{"compound": "Fr2NpO3", "space_group": "Cmc21", "method": "r2SCAN+rVV10 shifted to the HSE06 gap", "n (E ∥ a, λ = 589 nm)": 1.91, "index of refraction along b at a wavelength of 589 nm": 2.04, "n (E ∥ c, λ = 589 nm)": 2.23}
{"compound": "Bi2Ca3Li3Sb", "space_group": "P-62m", "method": "r2SCAN+rVV10 shifted to the HSE06 gap", "ordinary index no at 589 nm (E ⊥ c)": 4.08, "n (E ∥ c, λ = 589 nm)": 3.70}
{"compound": "LiC3O3N3H3Cl", "space_group": "R3m", "method": "r2SCAN+rVV10 shifted to the HSE06 gap", "ordinary index no at 589 nm (E ⊥ c)": 1.77, "n (E ∥ c, λ = 589 nm)": 1.46}
{"compound": "Hf7Cu4S16", "space_group": "R3m", "method": "r2SCAN shifted to the HSE06 gap", "ordinary index no at 589 nm (E ⊥ c)": 3.43, "n (E ∥ c, λ = 589 nm)": 3.40}
{"compound": "SnBeTl2F6", "space_group": "P1", "method": "r2SCAN shifted to the HSE06 gap", "principal refractive index at 589 nm (7° from b)": 1.79, "n at 589 nm along the indicatrix axis 20° from the crystallographic c axis": 1.85, "n(589 nm) at 8° from the a axis": 1.87}
{"compound": "C4H12Cl4S2Sn", "space_group": "P2_1/c", "method": "r2SCAN+rVV10 shifted to the HSE06 gap", "n at 589 nm along the indicatrix axis 31° from the crystallographic c axis": 1.78, "n(589 nm) at 59° from the a axis": 1.84, "index of refraction along b at a wavelength of 589 nm": 1.85}
{"compound": "KSi2O3N", "space_group": "P6_322", "method": "r2SCAN shifted to the HSE06 gap", "ordinary index no at 589 nm (E ⊥ c)": 1.61, "n (E ∥ c, λ = 589 nm)": 1.67}
{"compound": "LaBi2O4I", "space_group": "P4/mmm", "method": "r2SCAN shifted to the HSE06 gap", "ordinary index no at 589 nm (E ⊥ c)": 2.67, "n (E ∥ c, λ = 589 nm)": 2.45}
{"compound": "CoAgF4", "space_group": "P-1", "method": "r2SCAN+U shifted to the HSE06 gap", "principal refractive index at 589 nm (axis close to the bc-plane normal)": 2.16, "n at 589 nm along the indicatrix axis 35° from the crystallographic c axis": 2.47, "principal refractive index at 589 nm (25° from b)": 3.41}
{"compound": "HfTm2Cs2S6", "space_group": "C2/m", "method": "r2SCAN+rVV10 shifted to the HSE06 gap", "n(589 nm, E ⊥ ab)": 2.22, "n (E ∥ a, λ = 589 nm)": 2.37, "index of refraction along b at a wavelength of 589 nm": 2.38}
{"compound": "PuRbSe4", "space_group": "P4/nbm", "method": "r2SCAN+rVV10 shifted to the HSE06 gap", "ordinary index no at 589 nm (E ⊥ c)": 2.74, "n (E ∥ c, λ = 589 nm)": 2.32}
{"compound": "In2BiCsCl6", "space_group": "R3", "method": "r2SCAN shifted to the HSE06 gap + SOC", "ordinary index no at 589 nm (E ⊥ c)": 2.11, "n (E ∥ c, λ = 589 nm)": 2.10}
{"compound": "SnKPS4", "space_group": "P2_1/c", "method": "r2SCAN shifted to the HSE06 gap", "n at 589 nm along the indicatrix axis 12° from the crystallographic c axis": 2.33, "index of refraction along b at a wavelength of 589 nm": 2.56, "n(589 nm) at 51° from the a axis": 2.58}
{"compound": "UAg2Tl2Se4", "space_group": "C2/m", "method": "r2SCAN+rVV10 shifted to the HSE06 gap", "n at 589 nm along the indicatrix axis 22° from the crystallographic c axis": 3.12, "principal refractive index at 589 nm (28° from b)": 3.25, "n(589 nm) at 30° from the a axis": 3.31}
{"compound": "MnBi2GeS6", "space_group": "R3", "method": "r2SCAN shifted to the HSE06 gap", "ordinary index no at 589 nm (E ⊥ c)": 3.04, "n (E ∥ c, λ = 589 nm)": 2.97}
{"compound": "MoCr14O24", "space_group": "P-1", "method": "r2SCAN+U shifted to the HSE06 gap", "principal refractive index at 589 nm (29° from b)": 2.45, "n(589 nm) at 33° from the a axis": 2.71, "n at 589 nm along the indicatrix axis 49° from the crystallographic c axis": 2.88}
{"compound": "GaS", "space_group": "P-6m2", "method": "r2SCAN+rVV10 shifted to the HSE06 gap", "ordinary index no at 589 nm (E ⊥ c)": 2.64, "n (E ∥ c, λ = 589 nm)": 2.62, "experimental value": "GaS (P63/mmc): refractive index 2.715 (at 633 nm); GaS (beta, hexagonal layered, P63/mmc): refractive index 2.79 (single crystal, at 570 nm, in the basal plane, 300 K, optical transmission and reflection)"}
{"compound": "MgCuRbTe2", "space_group": "Cmme", "method": "r2SCAN+rVV10 shifted to the HSE06 gap", "n (E ∥ a, λ = 589 nm)": 2.38, "index of refraction along b at a wavelength of 589 nm": 2.42, "n (E ∥ c, λ = 589 nm)": 2.42}
{"compound": "CoBe2Br6", "space_group": "C2/c", "method": "r2SCAN+U+rVV10 shifted to the HSE06 gap", "index of refraction along b at a wavelength of 589 nm": 1.87, "n at 589 nm along the indicatrix axis 40° from the crystallographic c axis": 1.87, "n(589 nm) at 16° from the a axis": 1.89}
{"compound": "PdCd2Rb2Br8", "space_group": "C2/m", "method": "r2SCAN+rVV10 shifted to the HSE06 gap", "n at 589 nm along the indicatrix axis 33° from the crystallographic c axis": 1.94, "index of refraction along b at a wavelength of 589 nm": 2.04, "n(589 nm) at 50° from the a axis": 2.17}
{"compound": "CuCeS2", "space_group": "P2_1/c", "method": "r2SCAN shifted to the HSE06 gap", "principal refractive index at 589 nm (axis close to the bc-plane normal)": 2.99, "index of refraction along b at a wavelength of 589 nm": 3.02, "n at 589 nm along the indicatrix axis 3° from the crystallographic c axis": 3.38}
{"compound": "AcRuO4Cl", "space_group": "C2/m", "method": "r2SCAN shifted to the HSE06 gap", "index of refraction along b at a wavelength of 589 nm": 1.93, "n at 589 nm along the indicatrix axis 35° from the crystallographic c axis": 2.14, "n(589 nm) at 49° from the a axis": 2.16}
{"compound": "CaCs2P2O6", "space_group": "R-3m", "method": "r2SCAN shifted to the HSE06 gap", "ordinary index no at 589 nm (E ⊥ c)": 1.74, "n (E ∥ c, λ = 589 nm)": 1.73}
{"compound": "AgInS2", "space_group": "R-3m", "method": "r2SCAN shifted to the HSE06 gap", "ordinary index no at 589 nm (E ⊥ c)": 2.59, "n (E ∥ c, λ = 589 nm)": 2.77, "experimental value": "AgInS2 (chalcopyrite, I-42d): refractive index 2.5"}
{"compound": "RbU(BO3)2", "space_group": "R-3", "method": "r2SCAN+U shifted to the HSE06 gap", "ordinary index no at 589 nm (E ⊥ c)": 1.83, "n (E ∥ c, λ = 589 nm)": 1.69}
{"compound": "KRbF3", "space_group": "Imma", "method": "r2SCAN shifted to the HSE06 gap", "n (E ∥ a, λ = 589 nm)": 1.35, "index of refraction along b at a wavelength of 589 nm": 1.36, "n (E ∥ c, λ = 589 nm)": 1.58}
{"compound": "Pb4CaS5", "space_group": "Immm", "method": "r2SCAN shifted to the HSE06 gap + SOC", "n (E ∥ a, λ = 589 nm)": 4.11, "index of refraction along b at a wavelength of 589 nm": 4.61, "n (E ∥ c, λ = 589 nm)": 4.12}
{"compound": "CsGaBP2O8(OH)", "space_group": "P21/c", "method": "r2SCAN shifted to the HSE06 gap", "index of refraction along b at a wavelength of 589 nm": 1.60, "n(589 nm) at 49° from the a axis": 1.60, "n at 589 nm along the indicatrix axis 35° from the crystallographic c axis": 1.61}
{"compound": "Tl3PO3S", "space_group": "P6_3", "method": "r2SCAN+rVV10 shifted to the HSE06 gap", "ordinary index no at 589 nm (E ⊥ c)": 2.38, "n (E ∥ c, λ = 589 nm)": 2.50}
{"compound": "CoKS2", "space_group": "P-3m1", "method": "r2SCAN shifted to the HSE06 gap", "ordinary index no at 589 nm (E ⊥ c)": 3.25, "n (E ∥ c, λ = 589 nm)": 2.54}
{"compound": "K3SmGa3B12S12I", "space_group": "P6322", "method": "r2SCAN shifted to the HSE06 gap", "ordinary index no at 589 nm (E ⊥ c)": 2.13, "n (E ∥ c, λ = 589 nm)": 2.17}
{"compound": "RuInZn2O6", "space_group": "C2/c", "method": "r2SCAN shifted to the HSE06 gap", "n(589 nm) at 25° from the a axis": 2.42, "principal refractive index at 589 nm (26° from b)": 2.43, "n at 589 nm along the indicatrix axis 8° from the crystallographic c axis": 2.78}